r²SCAN with HSE06 band edges predicts that a Cuᵢ center in cubic ScF₃ (growth conditions giving the lowest defect formation energy) has a formation energy in the +2 charge state with the Fermi level at the valence band maximum of -6.85 eV, a formation energy in the +1 charge state with the Fermi level at the valence band maximum of -3.06 eV, a formation energy in the 0 charge state with the Fermi level at the valence band maximum of 3.99 eV and a formation energy in the -1 charge state with the Fermi level at the valence band maximum of 10.99 eV.
HSE06 gives C on O's site next to a vacancy of O in α-quartz SiO2 [P3221] (remark: the host may rearrange around C_O–v_O(+4); C_O–v_O(+4) may not be converged; C_O–v_O(+2) has rearranged away from the named sites; the host may rearrange around C_O–v_O(+2); a lower state of C_O–v_O(+2) may be missing; C_O–v_O(+2) may not be converged) a (4+/2+) transition level above the valence band of 0.42 eV and a (4+/2+) transition level below the conduction band of 7.37 eV.
r2SCAN predicts that Fe₂P [P6̄2m] has a centroid of the Fe-projected phonon DOS of 218 cm⁻¹ and a centroid of the P-projected phonon DOS of 325 cm⁻¹.
r2SCAN gives CoFe₃Y₂Si₄ [P4̄m2] a logarithmic volume derivative of the magnetic moment of 4.21 and a modulus of hydrostatic compression of 124 GPa.
HLE17 gives NiIrY₂B₂N₂ [P4̄m2] a density of electronic states g(E) within roughly 0.2 eV on either side of the Fermi level of 0.324 states/eV per atom.
r2SCAN gives Cu₂Mg₂Y [I4/mmm] (remark: metallic, and in good metals electrons carry most of the heat) a bulk-to-shear modulus ratio of 2.74, a longitudinal acoustic velocity of 4.69 km/s, a vt of 2.32 km/s, an average speed of sound of 2.61 km/s, a θ_Debye of 289 K and a minimum phonon thermal conductivity of 0.72 W/m-K.
r²SCAN + SOC predicts that mobile electrons in TiCu₄S₄ [I4̄2m] has a maximum PF/τ at 300 K of 12 ×10¹⁰ W/(m K² s), a maximum PF/τ at 600 K of 26 ×10¹⁰ W/(m K² s) and a maximum PF/τ at 900 K of 38 ×10¹⁰ W/(m K² s).
r²SCAN+rVV10 predicts that Pu₂UCs₃S₆ [C2/m] has an E above hull of 0.0 meV per atom, a cohesive energy per atom of 4.75 eV atom⁻¹ and a density of 6.04 g/cc.
r2SCAN gives CrMg₃N₃ [P6₃/mmc] an E above hull of 129 meV per atom, a cohesive energy per atom of 4.06 eV atom⁻¹ and a density of 3.14 g/cc.
r2SCAN gives Na3PdSc3O8 [R-3m] a shortest Pd–O bond length of 2.04 angstrom, a shortest Sc–O bond length of 2.10 angstrom and a shortest Na–O bond length of 2.41 angstrom.
r2SCAN gives Al₃GaN₄ [R3m] (at 12 GPa) an a of 3.059 angstrom, a cell length c of 29.98 angstrom, a density of 4.237 g/cc, an average distance from each atom to its closest neighbor of 1.862 angstrom, a smallest first-neighbour distance of aluminum of 1.848 angstrom and a maximum first-shell bond length around aluminum of 1.869 angstrom.
r²SCAN+rVV10 shifted to the HSE06 gap gives skutterudite Ir₂Sn₃Te₃ a n⊥c (λ = 589 nm) of 4.94 and a RI at 589 nm (along c) of 4.90.
r²SCAN+rVV10 gives SnSb₃ [R3m] a density of 6.79 g/cc, an energy above the convex hull of competing phases of 29 meV per atom, a cohesive energy per atom of 2.94 eV atom⁻¹ and a total density of states (TDOS) at EF of 0.47 per eV per atom.
HSE06+D3(BJ) predicts that a vanadium-for-Zr substitution in TiZr₂Se₆ [P3̄m1] (1 out of 8) (remark: doubtful: the k-mesh, or the interpolation on it, may be too coarse) has a theoretical ε(lowest unoccupied) − ε(highest occupied) of 0.098 eV.
PBEsol gives TiScN [P3m1] a density of 4.291 g/cc, an average distance from each atom to its closest neighbor of 2.110 angstrom, an a of 3.076 angstrom, a cell length c of 5.045 angstrom and a mean distance between the titanium site and the 3 closest atoms of 2.073 angstrom.
r²SCAN+U gives LiSrFeF6 [P21/c] (at 300 K) a phonon frequency below which 50% of the heat is carried of 45 cm⁻¹ and a phonon frequency below which 90% of the heat is carried of 114 cm⁻¹.
r2SCAN predicts that CoFeY [Imma] has a maximum ρλ over the transport axes of 20.9 ×10⁻¹⁶ Ω m² and a current spin polarisation P of 19 %.
r²SCAN+U gives Sr2MnGaO5 [Ima2] an electron effective mass along b of 0.38 m0 and an electron m* (∥ c) of 0.42 m0.
r²SCAN+rVV10 gives Zn₂SiTe₄ [I4̄2m] (at a temperature of 600 K) a κ_lat of 2.5 W/m-K, a phonon thermal conductivity of the isotopically pure crystal of 2.6 W/m-K, a κL at 100 nm grain size of 1.6 W/m-K, a thermal diffusivity of the lattice of 1.9 mm²/s, an isochoric volumetric heat capacity of 1.37 MJ/(m³ K) and an anharmonic phonon line width in % of frequency (heat-capacity-weighted average) of 2.6.
r²SCAN with HSE06 band edges predicts that a Nb_Zr center in Zr₆SrO₂F₂₂ [P6₃mc] (direct coordinates 0.17 0.83 0.38, Wyckoff symbol 6c) (remark: The perfect crystal gains by a distortion that a defect or a carrier set off in another calculation, so it is probably unstable at 0 K, and these numbers are for the undistorted form) has a number of unpaired electrons per defect of charge +1 of 0.00 and a number of unpaired electrons per defect of charge 0 of 1.
r²SCAN+rVV10 predicts that Bi₂SnGa₂ [I4/mmm] has an electric field gradient Vzz at Ga of 4.76 ×10²¹ V/m², an asymmetry parameter of the electric field gradient at Ga of 0.00, a modulus of the gallium nuclear quadrupole coupling e²Qq/h of 19.7 MHz, a highest NQR transition frequency for Ga of 9.85 MHz, an electric field gradient Vzz at Sn of 1.07 ×10²¹ V/m² and an asymmetry parameter of the electric field gradient at Sn of 0.00.
r2SCAN gives Zn₃PdCu₂ [P4/mmm] a ΔHf of -0.26 eV atom⁻¹.
As measured, Zn (P63/mmc) has a C11 of 163.68 GPa (hcp, single crystal, 295 K, adiabatic), a C12 of 36.4 GPa (single crystal, 300 K), a C13 of 50.1 GPa (hcp), a C33 of 61.8 GPa (hcp (Mg type), single crystal) and a C44 of 38.3 GPa (hcp, single crystal, 298 K). r2SCAN gives hexagonal close-packed Zn an elastic tensor component C11 of 201 GPa, an elastic tensor component C12 of 49.7 GPa, an elastic tensor component C13 of 66.8 GPa, an elastic tensor component C33 of 67.3 GPa and an elastic tensor component C44 of 47.0 GPa.
PBEsol predicts that the Al₈Cu₃Ag₂ (110) surface [Cmmm] (thickness t = 13.7 Å) has a density of electronic states g(E) within roughly 0.2 eV on either side of the Fermi level of 0.338 states/eV per atom.
r2SCAN predicts that PtIrLa [P6̄m2] has an imaginary part of the interband dielectric function at 3 eV of 22 and an imaginary part of the interband dielectric function at 5 eV of 7.0.
r²SCAN+U+rVV10 gives Cr₂SrCs₃Cl₉ [C2] an effective mass of holes at 4° to the a-axis of 1.8 m0, a hole eff. mass (b direction) of 2.4 m0 and a hole effective mass at 4° from the c* axis of 6.5 m0.
HSE06 gives CdNa₂Ge₂Se₆ [Cc] a ΔHf of -0.70 eV atom⁻¹.
r²SCAN+rVV10 predicts that amorphous Ta65Ga35 oxide (remark: a learned potential made the glass; this method failed its lab check; its conductivities tend to be low) has an AF thermal conductivity at 300 K of 0.637 W/m-K and a thermal diffusivity at 300 K of 0.296 mm²/s.
rVV10+U gives Zn₄Se₂STe [Pm] a theoretical VBM–CBM gap of 0.56 eV.
HSE06 + SOC gives mobile electrons in SrO₂ [Pnma] a thermopower S with 1e+18 carriers/cm³ at 300 K of -555 uV/K, a thermopower S with 1e+19 carriers/cm³ at 300 K of -358 uV/K, a thermopower S with 1e+20 carriers/cm³ at 300 K of -174 uV/K and a thermopower S with 1e+21 carriers/cm³ at 300 K of -56 uV/K.
r²SCAN+rVV10 predicts that Al₂SbP [P4̄m2] has a modulus of the antimony nuclear quadrupole coupling e²Qq/h of 77.5 MHz, a highest NQR transition frequency for Sb of 23.2 MHz, an electric field gradient Vzz at P of -1.68 ×10²¹ V/m² and an asymmetry parameter of the electric field gradient at P of 0.00.
PET-OMat-S (machine-learned potential) gives CdMgC₂N₄ [R3̄m] an elastic constant C44 of 15.03 GPa and an isotropic Poisson ratio (VRH) of 0.354.